DFT results

crystal, symmetry, system, functional, remark, result, observed
AgBSe2, P-1, electron carriers, HSE06 with spin–orbit coupling, -, S at carrier concentration 1e+18 cm⁻³ and T = 600 K -518 μV K⁻¹; S at carrier concentration 1e+19 cm⁻³ and T = 600 K -323 μV K⁻¹; S at carrier concentration 1e+20 cm⁻³ and T = 600 K -152 μV K⁻¹; S at carrier concentration 1e+21 cm⁻³ and T = 600 K -42 μV K⁻¹, -
CuAlCr4S8, F-43m, -, r2SCAN, -, shear modulus G 48 GPa; Young's modulus E 123 GPa, -
Cu2UI8, C2/m, -, r2SCAN+rVV10, -, formation energy -0.55 eV atom⁻¹, -
Sc5Cu2Te, I4/mcm, -, r2SCAN, -, interband imaginary permittivity ε″ at 0.5 eV 60; interband imaginary permittivity ε″ at 0.75 eV 53; interband imaginary permittivity ε″ at 1 eV 43; interband imaginary permittivity ε″ at 1.25 eV 24; interband imaginary permittivity ε″ at 1.5 eV 20; interband imaginary permittivity ε″ at 2 eV 15, -
Y2CoSi2, C2/m, -, PBEsol, -, magnetic moment 0.00 μ_B/atom, -
CoAg6Al, P4/mmm, -, LDA (VWN), -, magnetic moment 0.00 μ_B/atom, -
NiPt6Cu, P4/mmm, -, r2SCAN, -, D(EF) with spin-orbit interaction 0.82 per eV per atom; cohesive energy including spin-orbit coupling 5.02 eV atom⁻¹, -
MgTi2, I4/mmm, -, r2SCAN, -, first-neighbor distance r(Ti–Ti) 2.79 angstrom; first-neighbor distance r(Mg–Mg) 2.84 angstrom, -
TiRu7, Fm-3m, -, BLYP, -, atomic volume 14.7 Å³/atom, -
Mn6RhPt, P4/mmm, -, r2SCAN, -, "plasma energy 3.65 eV; rms band velocity at the Fermi level 4.33 ×10⁵ m/s; product of resistivity and mean free path 17.4 ×10⁻¹⁶ Ω m²; ħω_p,min 2.92 eV; Drude plasma energy (maximum over directions) 3.96 eV; ρλ along the most favorable axis 15.2 ×10⁻¹⁶ Ω m²", -
NaCl-type TbAs(100) on cubic ZnGa2O4(100), -, -, r2SCAN+rVV10, -, shortest film–substrate distance 2.15 angstrom, -
Ta2NbTeI7, Cm, -, "the study of doping limits (r2SCAN+rVV10, against HSE06's band edges)", -, "n-type doping limit below the conduction band minimum -0.22 eV; Fermi-level limit for hole doping, measured upward from the top of the valence band 0.00 eV", -
ZrO2, -, "Au migration by the interstitial mechanism, monoclinic, charge +3", RPA+ on r2SCAN's orbitals, this method missed its lab check, migration energy within the (1 0 0) plane 3.82 eV, -
NbIr2, C2/m, -, HISS, -, calculated E_gap 0.00 eV, -
NH4Ni(HCO2)Cl2, C2/c, -, r2SCAN+U+rVV10, -, number of 2p electrons per carbon atom in filled states 2.0; occupied C 2p band center relative to the valence band maximum -6.55 eV; number of 2p electrons per oxygen atom in filled states 4.8; occupied O 2p band center relative to the valence band maximum -4.05 eV; number of 3p electrons per chlorine atom in filled states 5.6; occupied Cl 3p band center relative to the valence band maximum -1.97 eV, -
thorium oxytelluride (ThOTe), P4/nmm, -, r2SCAN+rVV10, -, shear modulus G 55 GPa; Young's modulus E 135 GPa, -
MnCr2GeSe6, R3, -, r2SCAN+U and HSE06, -, highest longitudinal-optic (LO) polar mode frequency 272 1/cm, -
ZnN2F2, C2/m, at 0.5 GPa, vdW-DF2, without LO-TO splitting, highest optical phonon frequency at Γ 2419 1/cm, -
Rb4NpPu3O12, I4/mmm, -, r2SCAN+U, -, hull distance 52 meV atom⁻¹; crystallographic density Dx 7.79 g/cm3, -
K3Cu3Th2S7, Cmcm, -, HSE06, -, calculated E_gap 2.32 eV, "optical gap = 2.49 eV (at an unstated temperature, by optical spectroscopy)"
Sr6PtAg2, P21/c, -, r2SCAN, -, "plasma energy 1.77 eV; rms band velocity at the Fermi level 2.74 ×10⁵ m/s; product of resistivity and mean free path 47.0 ×10⁻¹⁶ Ω m²; ħω_p,min 1.70 eV; Drude plasma energy (maximum over directions) 1.84 eV; ρλ along the most favorable axis 42.8 ×10⁻¹⁶ Ω m²", -
NaCuZrSe3, Pnma, -, r2SCAN, -, calculated minimum direct energy gap 0.51 eV, "band gap = 1.0 eV (powder, diffuse reflectance)"
Sr2NiIr3Si4, P-4m2, -, r2SCAN, -, total spin magnetization with SOC 0.14 μB per formula unit, -
Ba2CaBi2CuF14, C2/c, -, r2SCAN+U, -, hull distance 54 meV atom⁻¹; crystallographic density Dx 5.64 g/cm3; formation energy per atom including spin-orbit coupling -3.153 eV atom⁻¹, -